Calculated properties

Within rVV10, CuAsSe2 (space group Pnma) is found to have a formation enthalpy of -0.10 eV atom⁻¹. In experiments on CuAsSe2 (phase not stated), the formation enthalpy is -73.8 kJ/mol, or -0.191 eV/atom (298 K, EMF).

In3GaAs3Bi (space group P4/mmm) was studied in PET-OMAD-S (machine-learned potential), where its formation enthalpy equals 0.06 eV atom⁻¹.

Within r²SCAN, Y2CuGe3 (space group Pmm2) is found to have a formation enthalpy of -0.70 eV atom⁻¹.

HfTi2Al (space group P4/mmm) was studied in r²SCAN, where its formation enthalpy equals -0.25 eV atom⁻¹.

Within B3LYP, Ba4WO7 (space group P21) is found to have a formation enthalpy of -2.86 eV atom⁻¹.

Within r²SCAN, Am5Ru2O12 (space group C2/m) is found to have a formation enthalpy of -2.61 eV atom⁻¹.

Within r2SCAN+rVV10, SiP (space group P63/mmc) is found to have a formation enthalpy of -0.17 eV atom⁻¹. Measurements on SiP (Cmc21) find a formation enthalpy of -15 kcal/mol, or -0.325 eV/atom.

Within r²SCAN, SrMg2AsSb (space group P3m1) is found to have a formation enthalpy of -1.03 eV atom⁻¹.

Ca4MgAu (space group C2/c) was studied in r²SCAN, where its formation enthalpy equals -0.30 eV atom⁻¹.

Cu2ZnSiS2Te2 (space group C2) was studied in PET-MAD-S 1.6 (machine-learned potential), where its formation enthalpy equals -0.44 eV atom⁻¹.

BaCu2PdO4 (space group Ama2) was studied in MACE-MPA-0 (machine-learned potential), where its formation enthalpy equals -1.06 eV atom⁻¹.

Ca3Hf2S7 (space group I4/mmm) was studied in vdW-DF (remark: doubtful: it includes the strain energy of another functional's geometry), where its formation enthalpy equals -1.96 eV atom⁻¹.

Within r²SCAN, KW3Si6N12 (space group P-62m) is found to have a formation enthalpy of -1.04 eV atom⁻¹.

Within r²SCAN, ScMgZrIr (space group F-43m) is found to have a formation enthalpy of -0.53 eV atom⁻¹.

Within TM, RbKGaF5 (space group Pmmm) is found to have a formation enthalpy of -2.87 eV atom⁻¹.

Within r²SCAN, NbTa2Mo (space group Fm-3m) is found to have a formation enthalpy of -0.08 eV atom⁻¹.

Within r²SCAN, Er3CoGaS7 (space group P63) is found to have a formation enthalpy of -1.73 eV atom⁻¹.

Zn5Ni2O9 (space group I41/acd) was studied in r2SCAN+U, where its formation enthalpy equals -1.28 eV atom⁻¹.

InAl4P4As (space group R3m) was studied in LDA, where its formation enthalpy equals -0.48 eV atom⁻¹.

Within r²SCAN, URuAl (space group P-62m) is found to have a formation enthalpy of -0.47 eV atom⁻¹.

Pb3Zn2S5 (space group R-3m) was studied in rMS-RPBEl (remark: doubtful: it includes the strain energy of another functional's geometry), where its formation enthalpy equals -0.33 eV atom⁻¹.

Within WC, Ta4GaZnC2 (space group P-6m2) (remark: doubtful: it includes the strain energy of another functional's geometry) is found to have a formation enthalpy of -0.51 eV atom⁻¹.

Within r²SCAN, Ca6Ag2S (space group P21/c) is found to have a formation enthalpy of -0.63 eV atom⁻¹.

K4Ce3PmS8 (space group R-3m) was studied in r2SCAN+rVV10, where its formation enthalpy equals -2.15 eV atom⁻¹.

Within r²SCAN, CaHf15O31 (space group P1) is found to have a formation enthalpy of -3.74 eV atom⁻¹.

zinc-blende InAs was studied in r2SCAN+D4, where its formation enthalpy equals -0.38 eV atom⁻¹. As measured, it has a formation enthalpy of -60 kJ/mol (298 K, thermochemical tables).

Y3Cu2Ge3 (space group Cmcm) was studied in r²SCAN, where its formation enthalpy equals -0.77 eV atom⁻¹.

La3Ag2NiGa2Sn (space group Imm2) was studied in HSE (remark: doubtful: it includes the strain energy of another functional's geometry), where its formation enthalpy equals -0.54 eV atom⁻¹.

Within WC, CsBrClF (space group P63mc) (remark: doubtful: it includes the strain energy of another functional's geometry) is found to have a formation enthalpy of -1.50 eV atom⁻¹.

Within r²SCAN, Ag3Zn7Al2 (space group P2/m) is found to have a formation enthalpy of 0.06 eV atom⁻¹.

LiCu2SbSe4 (space group I-42m) was studied in LDA (remark: doubtful: it includes the strain energy of another functional's geometry), where its formation enthalpy equals -0.33 eV atom⁻¹.

Ba2MgMnO6 (space group Fm-3m) was studied in r²SCAN, where its formation enthalpy equals -2.44 eV atom⁻¹.